DFT results

Task: estimate the DD-r2SCANH with spin-orbit coupling result for InTaO3 in R-3.
Answer: calculated Eg 1.70 eV

Q: What does PW91 give for CuCo2Nb in P4/mmm, no. 123?
A: The calculated Eg is 0.00 eV.

Q: What does r2SCAN+rVV10 give for Li3CsCl4 in I-4m2, no. 119?
A: The calculated Eg is 6.13 eV.

Task: estimate the GGA-PBEsol result for antifluorite potassium selenide.
Answer: calculated Eg 2.10 eV

Q: What does GGA-PBEsol give for K8Te3Se in Pm-3m?
A: The calculated Eg is 2.05 eV.

Task: estimate the PW91 result for rhombohedral barium titanate in R3m, no. 160.
Answer: calculated Eg 2.47 eV
In the lab, BaTiO3 (P4mm) shows a band gap of 3.3 eV (n-type).

Q: What does HSE give for SrZnO2 (strontium zinc oxide) in I-42d, no. 122?
A: The calculated Eg is 3.59 eV.
When SrZnO2 (Pnma) is measured, the band gap is 3.95 eV (nanostructure, optical absorption edge).

Task: estimate the HSE result for Sn2Tc5ReAs12 in P-42m, no. 111.
Answer: calculated Eg 0.91 eV

Q: What does GW (G0W0 from PBEsol) give for cubic aluminum arsenide (at the lattice parameters of GaAs)?
A: The calculated Eg is 2.02 eV.
Experiment gives unstrained AlAs (F-43m) a band gap of 2.17 eV (300 K, indirect).

Q: What does DFT-LDA give for Na6Si2O7 (sodium pyrosilicate) in P1, no. 1?
A: The calculated Eg is 3.19 eV.

Task: estimate the r²SCAN result for cubic pyrochlore scandium pyrogermanate.
Answer: calculated Eg 4.26 eV

Task: estimate the HSE result for orthorhombic thallium iodide.
Answer: calculated Eg 2.74 eV
As measured, it has a band gap of 2.8 eV.

Task: estimate the HSE result for BiMgO(BO3) in Pnma.
Answer: calculated Eg 4.01 eV

Q: What does HSE give for ZnCs4P2 in R-3m, no. 166?
A: The calculated Eg is 1.60 eV.

Task: estimate the WC result for pyrite-type osmium disulfide in Pa-3, no. 205.
Answer: calculated Eg 0.00 eV
Experimentally, OsS2 (Pa-3) has an optical gap of 2.0 eV (298 K).

Task: estimate the an optimally tuned hybrid result for Li2SiO3 in Cmc21.
Answer: calculated Eg 9.32 eV